ordered AlSb0.25As0.75 (space group P-43m) (under biaxial strain of +1.5% in the (001) plane) was studied in PBEsol, where its energy relative to the unstrained cell equals 3.354 meV/atom and its mean in-plane stress, positive in tension equals 1.427 GPa.
Within PBE, LiPdAs (space group P63/mmc) is found to have a net moment of 0.0 μB per atom.
MgRhCuSn (space group F-43m) was studied in r2SCAN+rVV10, where its density equals 8.28 g/cm³, its energy above competing phases equals 89 meV/atom, its cohesive energy equals 4.14 eV/atom and its states at Fermi level equals 0.38 per eV per atom.
Within r2SCAN, ScCu2GeSi (space group P4/mmm) is found to have a density of 6.02 g/cm³, an energy above competing phases of 28 meV/atom, a cohesive energy of 4.54 eV/atom and a states at Fermi level of 0.21 per eV per atom.
BiCdO2I (space group Cmcm) was studied in HSE06, where its calculated least direct gap equals 2.74 eV. In experiments on BiCdO2I (alloy, I4/mmm), the band gap is 2.52 eV (nanostructure, optical absorption edge).
Co6H (space group P-31m) (double counting: fixed, kelvin: 600) was studied in PBEsol+DMFT at 600 K with a fixed double counting, where its magnetic ions' share of the states at the poorer edge of the gap by DMFT, taken as 0 if there is no gap or a wide band sets it equals 0.0 %.
Within PBE, HfSeS (space group P3m1) is found to have an energy of formation of -1.5 eV per atom.
HfTaC2 (space group P-6m2) was studied in LDA (VWN), where its density of states within about 0.2 eV of the Fermi level equals 0.285 states/eV per atom and its mean Fermi velocity equals 6.071 10⁵ m/s.
Within LDA, Zr2MoRu (space group Fm-3m) is found to have a calculated band gap of 0.0 eV.
Within r2SCAN+rVV10, LaAuCdAs2 (space group P3m1) is found to have a calculated band gap of 0.0 eV.
PtSi2As2 (space group Cc) was studied in r2SCAN, where its net moment equals 0.0 μB per atom.
Within HSE06, Li3AlS3 (space group C2/m) is found to have a calculated least direct gap of 4.85 eV.